InAgAsO$_{5}$ in P$\bar{1}$, triclinic
functional: r2SCAN+rVV10
volume: 13.0 Å³/atom

P$_{2}$Te$_{2}$O$_{9}$ in Cc, monoclinic, oxygen-site carbon (C$_{O}$), site 4a at 0.07 0.09 0.17, in the growth that favours it most
functional: r2SCAN with HSE06 band edges
remark: further charges may be stable
formation energy ΔE$_{f}$ with the Fermi level at the center of the bandgap: 5.75 eV

Hf$_{3}$Mg$_{5}$ in P4/mmm, tetragonal
functional: r²SCAN
remark: metallic, and in good metals electrons carry most of the heat
K/G: 2.32
P-wave velocity V$_{P}$: 3.68 km s⁻¹
transverse wave speed c$_{T}$: 1.93 km s⁻¹
mean acoustic wave velocity: 2.15 km s⁻¹
Θ$_{D}$: 227 K
theoretical minimum κ$_{L}$: 0.53 W/(m·K)

Ti$_{11}$Ba$_{4}$O$_{26}$ in P1, triclinic
functional: r²SCAN
average Bader volume per Ba atom: 23.7 Å3
average Bader volume per Ti atom: 7.0 Å3
average Bader volume per O atom: 13.9 Å3

IrRhTi$_{6}$ in Cmmm, orthorhombic
functional: r²SCAN
total DOS at the Fermi energy calculated with SOC: 0.57 per eV per atom
SOC-corrected cohesive energy: 5.45 eV per atom

zinc blende LaN
functional: r²SCAN
number of electrons in occupied 5d states per La atom: 1.7
normalized first moment of the occupied La 5d projected density of states about the VBM: -1.89 eV
number of electrons in occupied 4f states per La atom: 0.2
normalized first moment of the occupied La 4f projected density of states about the VBM: -1.09 eV
number of electrons in occupied 2p states per N atom: 3.9
normalized first moment of the occupied N 2p projected density of states about the VBM: -1.16 eV

C$_{6}$H$_{5}$N$_{5}$ in Cc, monoclinic
functional: r2SCAN+rVV10
modulus of rigidity: 9.3 GPa
E: 24.4 GPa
ν: 0.31
density: 1.63 g/cc
K: 16.6 GPa
elastic anisotropy (universal index): 13

orthorhombic Al$_{6}$Mn, Si at infinite dilution
functional: r²SCAN
remark: it replaces Al; with a chemical potential of 0.0 eV for the replaced atom
dissolution energy from the elemental solute: 0.30 eV

InNbTa$_{2}$ in P4/mmm, tetragonal
functional: r²SCAN
closest Ta–In contact distance: 2.90 Å
closest Ta–Nb contact distance: 2.90 Å

wurtzite ZnO in P63mc, As on O's site
functional: DD-RSH-CAM
remark: further charges may be stable
free-to-bound emission linewidth at 300 K (hole capture in charge state -1): 0.51 eV

KNO$_{2}$ in P2$_{1}$/c, monoclinic
functional: r²SCAN
K/G: 2.41
P-wave velocity V$_{P}$: 3.31 km s⁻¹
transverse wave speed c$_{T}$: 1.71 km s⁻¹
mean acoustic wave velocity: 1.92 km s⁻¹
Θ$_{D}$: 219 K
theoretical minimum κ$_{L}$: 0.55 W/(m·K)

CaSiN$_{2}$ in Pbca, orthorhombic
functional: B3LYP
E$_{form}$: -1.30 eV per atom

Ga$_{3}$RhY$_{2}$, (10$\bar{1}$0) thin film, about 14 Å thick (on the ordered crystal's own axes), with Pb for the outermost Ga
functional: HSE06
work function: 3.21 eV

Ti2WMoC3 in Cm, No. 8
functional: r²SCAN
number of electrons in occupied 3d states per Ti atom: 2.8
DOS-weighted average of E − E$_{F}$ over occupied Ti 3d states: -3.28 eV
number of electrons in occupied 5d states per W atom: 4.8
DOS-weighted average of E − E$_{F}$ over occupied W 5d states: -3.72 eV
number of electrons in occupied 4d states per Mo atom: 5.1
DOS-weighted average of E − E$_{F}$ over occupied Mo 4d states: -3.45 eV

monoclinic Cu2SiS3 in Cc, +2.4% uniaxial strain along [001]
functional: r²SCAN
volume: 17.6 Å³/atom

InNaSiS$_{4}$ in Cmcm, orthorhombic
functional: r2SCAN shifted to the HSE06 gap
refractive index extrapolated to infinite wavelength: 2.14
electronic contribution to the dielectric constant: 4.59
real part of the complex refractive index at 589 nm: 2.23
optical birefringence (λ → ∞): 0.165
birefringence at 589 nm: 0.204
direct absorption edge (α = 1 μm⁻¹): 3.21 eV

HgKCsO$_{2}$ in I4mm, tetragonal
functional: r²SCAN
E$_{form}$: -1.14 eV per atom

HfSc$_{2}$Rb$_{2}$S$_{6}$ in C2/m, monoclinic
functional: r2SCAN+rVV10
average Bader volume per Rb atom: 27.3 Å3
average Bader volume per Sc atom: 10.1 Å3
average Bader volume per Hf atom: 12.2 Å3
average Bader volume per S atom: 30.7 Å3

Mo$_{3}$Si in contact with InGaAs$_{2}$(110)
functional: r²SCAN
interfacial energy γ: 1.67 J m⁻²

Sc$_{2}$O$_{5}$Se in P2$_{1}$/c, monoclinic, (100) slab, terminated by O over Se, from the bulk band edges
functional: r²SCAN
valence band maximum below the vacuum level: 6.88 eV

Ga2TeSe2 in I41md, (110) surface, ending in half a plane of Se over Ga, from the bulk band edges
functional: HSE06
conduction band minimum below the vacuum level: 3.35 eV

Co$_{2}$YP$_{2}$ in P4/nmm, tetragonal
functional: r²SCAN
average Bader volume per Y atom: 13.5 Å3
average Bader volume per Co atom: 11.7 Å3
average Bader volume per P atom: 15.9 Å3

melt-quenched amorphous N$_{57.14}$Si$_{42.86}$, magnesium interstitial defect (Mg$_{i}$), mean over sites
functional: HSE06
remark: this method missed its lab check in oxides; a learned potential made the glass; only 1 of 6 sites gave a value
E$_{vert}$(+1→+2) referenced to the valence band maximum: 0.08 eV
vertical defect level below E$_{c}$, charge state +1 to +2: 4.40 eV
E$_{vert}$(+1→0) referenced to the valence band maximum: 3.41 eV
vertical defect level below E$_{c}$, charge state +1 to 0: 1.07 eV
E$_{vert}$(0→+1) referenced to the valence band maximum: 0.87 eV
vertical defect level below E$_{c}$, charge state 0 to +1: 3.23 eV

Pr(HPO$_{3}$)(H$_{2}$PO$_{2}$)·2H$_{2}$O in P2$_{1}$2$_{1}$2$_{1}$, orthorhombic
functional: HSE06
remark: 4f levels left out
computed energy gap: 7.15 eV

BeCN$_{2}$ in I$\bar{4}$2d, tetragonal, nitrogen vacancy defect (Vac$_{N}$)
functional: r2SCAN with HSE06 band edges
remark: further charges may be stable
ZPL energy for hole capture by the 0 charge state: 4.05 eV
relaxation energy for hole capture in charge state 0: 1.88 eV
average phonon energy for hole capture in charge state 0: 104 meV
crossing-point barrier for nonradiative multiphonon hole capture by the center in charge state 0: 0.63 eV
free-to-bound emission peak (radiative hole capture, initial q = 0): 2.17 eV
free-to-bound emission linewidth at 300 K (hole capture in charge state 0): 1.06 eV

CaHfSiO5 in C2/c, holes
functional: r2SCAN+SOC
thermopower S with 1e+18 carriers/cm³ at 300 K: 726 μV/K
thermopower S with 1e+19 carriers/cm³ at 300 K: 528 μV/K
thermopower S with 1e+20 carriers/cm³ at 300 K: 328 μV/K
thermopower S with 1e+21 carriers/cm³ at 300 K: 120 μV/K

BaBr$_{2}$(001)/cubic ZrO$_{2}$(111) heterointerface
functional: r2SCAN+rVV10 with HSE06 band edges
valence band lineup (BaBr$_{2}$ measured from ZrO$_{2}$): 1.04 eV
conduction band lineup (BaBr$_{2}$ measured from ZrO$_{2}$): 1.23 eV

C8O4Se2 in Pnnm, at 2 GPa
functional: rVV10
volume: 13.4 Å³/atom
lab value: C8O4Se2 (Pnnm) at ambient pressure: volume 15.39 Å³/atom (diffraction)

PbZr$_{3}$Ba$_{4}$O$_{12}$ in Im$\bar{3}$m, cubic
functional: HSE06
remark: without LO-TO splitting
maximum zone-center phonon frequency (no LO-TO splitting): 771 1/cm

IrDySi in Pnma, orthorhombic
functional: r²SCAN
remark: without LO-TO splitting
maximum zone-center phonon frequency (no LO-TO splitting): 363 1/cm

C$_{12}$H$_{16}$Cs$_{2}$N$_{12}$O$_{16}$Zn in C2/m, monoclinic
functional: r2SCAN+rVV10
volume: 10.4 Å³/atom

stannite SnCdCu$_{2}$Te$_{4}$, tellurium-site nitrogen (N$_{Te}$)
functional: DD-RSH-CAM
transition level ε(0/-) measured from the VBM: 0.04 eV
transition level ε(0/-) measured down from the CBM: 0.82 eV